DFT results

According to r2SCAN+rVV10, P1 S1 Sc1 Se3 (P-1) has a distance between the nearest phosphorus and sulfur atoms of 2.07 angstrom, a distance between the nearest phosphorus and selenium atoms of 2.16 angstrom and a distance between the nearest scandium and sulfur atoms of 2.66 angstrom.
According to r2SCAN with HSE06 band edges, a N dopant on an As site in As1 Ru1 V1 (F-43m) (remark: further charges may be stable) has a zero-phonon energy for electron capture at a centre of charge +2 of 0.86 eV, an E_rel (e⁻ capture at q = +2) of 0.13 eV, a mean energy of the phonons coupled to electron capture by a center of charge +2 of 26 meV, a lower bound on the Huang–Rhys factor S for electron capture in charge state +2 of 5.1, a classical electron capture barrier ΔEb (initial charge +2) of 0.97 eV and a free-to-bound emission peak (radiative electron capture, initial q = +2) of 0.72 eV.
At the GGA-PBEsol level, Co6 Cu5 Nb1 (Cmmm) shows a magnetization M of 0.57 μB per atom.
According to r2SCAN+rVV10 and r2SCAN, K5 Te3 (I4/m) has an average high-frequency dielectric constant ε∞ of 4.27.
According to r²SCAN, YScAg2 (P4/mmm) has a principal EFG component Vzz at the Y site of 1.66 ×10²¹ V/m², an EFG asymmetry parameter η at the Y site of 0.00, a principal EFG component Vzz at the Sc site of -0.41 ×10²¹ V/m², an EFG asymmetry parameter η at the Sc site of 0.00, an absolute value of the nuclear quadrupole coupling constant of scandium of 2.17 MHz and a highest Sc NQR frequency of 0.466 MHz.
According to SevenNet-0 (machine-learned potential), Cd1 In2 Sn1 Sr1 (I4mm) has a lowest zone-centre optic mode frequency (negative when imaginary) of 17.51 1/cm.
At the r2SCAN+rVV10 level, C12H8CuMo3N4O11 (P-1) shows a distance to the convex hull of 223 meV atom⁻¹, a cohesive energy of the solid of 5.40 eV/atom and a D_calc of 2.88 g/cm³.
According to r2SCAN+rVV10, K3 S8 Tm3 Zr1 (R-3m) has an average Bader volume per K atom of 21.0 Å3, an average Bader volume per Tm atom of 14.3 Å3, an average Bader volume per Zr atom of 12.6 Å3 and an average Bader volume per S atom of 32.3 Å3.
According to r²SCAN, Ba2 Ca1 Pt4 Sn3 (P-4m2) has a density of states at the Fermi level with spin-orbit coupling of 0.61 per eV per atom.
According to r2SCAN+rVV10, a (10-11) slab of Bi1 In1 S2 (R-3m) (terminated by a half layer of Bi over S) has a surface energy σ of 0.49 J/m².
At the rigid-ion Morse (force field) level, wurtzite ZnO (P63mc) (-0.5% uniaxial strain along [1-100]) shows a volume of 11.6 Å3/atom. As measured, unstrained ZnO (P63mc) has a volume of 11.90 Å³/atom (293 K, diffraction).
At the HSE level, Ac1 Ni1 O6 Rh1 (P312) shows a computed bandgap of 1.61 eV.